Q: What does GGA-PBEsol give for Cu2BeF6 in Pnma?
A: The maximum atomic magnetic moment μ_max is 0.61 μ_B, the volume magnetization μ_0M is 0.00 T and the magnetic energy difference ΔE = E_other − E_FM (lowest-energy other order) is -108 meV per magnetic atom.

Task: estimate the r²SCAN result for F6NaV2 in P42/mnm, No. 136.
Answer: maximum atomic magnetic moment μ_max 1.91 μ_B, volume magnetization μ_0M 0.53 T, abs((N_↑ − N_↓)/(N_↑ + N_↓)) at E_F 100 % and magnetic energy difference ΔE = E_other − E_FM (lowest-energy other order) 18.3 meV per magnetic atom

As measured, SrCrO3 (tetragonal perovskite, P4/mmm) has an ordered moment of 0.8 μB (for Cr, minority tetragonal phase).
Q: What does r²SCAN give for strontium chromite in P4/mmm, No. 123?
A: The maximum atomic magnetic moment μ_max is 1.55 μ_B, the volume magnetization μ_0M is 0.00 T, the abs((N_↑ − N_↓)/(N_↑ + N_↓)) at E_F is 0.0 % and the magnetic energy difference ΔE = E_other − E_FM (lowest-energy other order) is -82 meV per magnetic atom.

Task: estimate the r2SCAN+U result for Cs3FeO3 in C2/m, No. 12.
Answer: maximum atomic magnetic moment μ_max 3.68 μ_B, volume magnetization μ_0M 0.00 T and magnetic energy difference ΔE = E_other − E_FM (lowest-energy other order) -37.5 meV per magnetic atom

Q: What does r²SCAN give for cobalt monoboride in P6/mmm, No. 191?
A: The maximum atomic magnetic moment μ_max is 1.77 μ_B, the volume magnetization μ_0M is 0.98 T, the abs((N_↑ − N_↓)/(N_↑ + N_↓)) at E_F is 46 % and the magnetic energy difference ΔE = E_other − E_FM (lowest-energy other order) is 39 meV per magnetic atom.

Task: estimate the r²SCAN result for Li6NiSi2 in R-3m, No. 166.
Answer: maximum atomic magnetic moment μ_max 0.43 μ_B, volume magnetization μ_0M 0.00 T, abs((N_↑ − N_↓)/(N_↑ + N_↓)) at E_F 0.0 % and magnetic energy difference ΔE = E_other − E_FM (lowest-energy other order) -12.6 meV per magnetic atom

Q: What does r²SCAN give for AgMn4Pd in P4/mmm, No. 123?
A: The maximum atomic magnetic moment μ_max is 3.97 μ_B, the volume magnetization μ_0M is 0.00 T, the abs((N_↑ − N_↓)/(N_↑ + N_↓)) at E_F is 0.0 % and the magnetic energy difference ΔE = E_other − E_FM (lowest-energy other order) is -294 meV per magnetic atom.

Task: estimate the r²SCAN result for Al2Fe3 in R-3m, No. 166.
Answer: maximum atomic magnetic moment μ_max 2.78 μ_B, volume magnetization μ_0M 1.00 T and abs((N_↑ − N_↓)/(N_↑ + N_↓)) at E_F 27 %

Task: estimate the r²SCAN result for Na2O6TeV in Ima2, No. 46.
Answer: maximum atomic magnetic moment μ_max 0.69 μ_B, volume magnetization μ_0M 0.00 T and magnetic energy difference ΔE = E_other − E_FM (lowest-energy other order) -4 meV per magnetic atom

Task: estimate the r2SCAN+U+rVV10 result for CaMnInO4 in P21.
Answer: maximum atomic magnetic moment μ_max 3.30 μ_B, volume magnetization μ_0M 0.00 T and magnetic energy difference ΔE = E_other − E_FM (lowest-energy other order) -10 meV per magnetic atom

Q: What does r²SCAN give for Fe4O8PbSr in P31m, No. 157?
A: The maximum atomic magnetic moment μ_max is 3.46 μ_B, the volume magnetization μ_0M is 0.00 T and the magnetic energy difference ΔE = E_other − E_FM (lowest-energy other order) is -454 meV per magnetic atom.

Task: estimate the r²SCAN result for BaCo2Ge2O7 in Cmcm, No. 63.
Answer: maximum atomic magnetic moment μ_max 2.43 μ_B, volume magnetization μ_0M 0.00 T and magnetic energy difference ΔE = E_other − E_FM (lowest-energy other order) -21 meV per magnetic atom

Q: What does r2SCAN+rVV10 give for Mg2MnCrTe4 in C2 (remark: the magnetic order is undecided)?
A: The maximum atomic magnetic moment μ_max is 4.36 μ_B and the volume magnetization μ_0M is 0.05 T.

Task: estimate the r²SCAN result for CoY3 in Pnma, No. 62.
Answer: maximum atomic magnetic moment μ_max 0.98 μ_B, volume magnetization μ_0M 0.00 T, abs((N_↑ − N_↓)/(N_↑ + N_↓)) at E_F 0.0 % and magnetic energy difference ΔE = E_other − E_FM (lowest-energy other order) -19 meV per magnetic atom

Task: estimate the r²SCAN result for double perovskite LiO6OsSr2.
Answer: maximum atomic magnetic moment μ_max 0.44 μ_B, volume magnetization μ_0M 0.10 T, abs((N_↑ − N_↓)/(N_↑ + N_↓)) at E_F 99 % and magnetic energy difference ΔE = E_other − E_FM (lowest-energy other order) 14 meV per magnetic atom

Q: What does r²SCAN give for NbTiZn6 in Fm-3m, No. 225?
A: The maximum atomic magnetic moment μ_max is 1.00 μ_B, the volume magnetization μ_0M is 0.15 T, the abs((N_↑ − N_↓)/(N_↑ + N_↓)) at E_F is 6 % and the magnetic energy difference ΔE = E_other − E_FM (lowest-energy other order) is 30 meV per magnetic atom.

Task: estimate the r²SCAN result for Cl4GdLi in I41/a, No. 88 (remark: the magnetic order is undecided).
Answer: maximum atomic magnetic moment μ_max 6.97 μ_B, volume magnetization μ_0M 0.59 T and magnetic energy difference ΔE = E_other − E_FM (lowest-energy other order) 0.0 meV per magnetic atom

Q: What does r2SCAN+rVV10 give for Cs4FeS2I2 in Immm?
A: The maximum atomic magnetic moment μ_max is 3.00 μ_B, the volume magnetization μ_0M is 0.00 T and the magnetic energy difference ΔE = E_other − E_FM (lowest-energy other order) is -372 meV per magnetic atom.

When GeMgMn (P4/nmm) is measured, the ordered moment is 3.3 μB (powder, for Mn, 2 K, neutron diffraction).
Q: What does r²SCAN give for GeMgMn in P4/nmm, No. 129?
A: The maximum atomic magnetic moment μ_max is 3.58 μ_B, the volume magnetization μ_0M is 0.00 T, the abs((N_↑ − N_↓)/(N_↑ + N_↓)) at E_F is 0.0 % and the magnetic energy difference ΔE = E_other − E_FM (lowest-energy other order) is -150 meV per magnetic atom.

Q: What does r²SCAN give for Bi2Mn2O9Sr3 in Fmm2, No. 42 (remark: the magnetic order is undecided)?
A: The maximum atomic magnetic moment μ_max is 3.08 μ_B, the volume magnetization μ_0M is 0.38 T, the abs((N_↑ − N_↓)/(N_↑ + N_↓)) at E_F is 37 % and the magnetic energy difference ΔE = E_other − E_FM (lowest-energy other order) is 0.0 meV per magnetic atom.

Q: What does r²SCAN give for Mn4Al5Si3 in P4mm?
A: The maximum atomic magnetic moment μ_max is 0.93 μ_B, the volume magnetization μ_0M is 0.00 T, the abs((N_↑ − N_↓)/(N_↑ + N_↓)) at E_F is 0.0 % and the magnetic energy difference ΔE = E_other − E_FM (lowest-energy other order) is -14 meV per magnetic atom.

Task: estimate the r2SCAN+rVV10 result for Fe3Ge2Mn in P-3m1, No. 164.
Answer: maximum atomic magnetic moment μ_max 3.08 μ_B, volume magnetization μ_0M 1.44 T, abs((N_↑ − N_↓)/(N_↑ + N_↓)) at E_F 37 % and magnetic energy difference ΔE = E_other − E_FM (lowest-energy other order) 15 meV per magnetic atom

Task: estimate the r²SCAN result for AgCaO2 in C2/m, No. 12.
Answer: maximum atomic magnetic moment μ_max 0.41 μ_B, volume magnetization μ_0M 0.00 T and magnetic energy difference ΔE = E_other − E_FM (lowest-energy other order) -13 meV per magnetic atom

Q: What does r²SCAN give for CeCo4P2 in Cmmm, No. 65?
A: The maximum atomic magnetic moment μ_max is 1.75 μ_B, the volume magnetization μ_0M is 0.64 T and the abs((N_↑ − N_↓)/(N_↑ + N_↓)) at E_F is 59 %.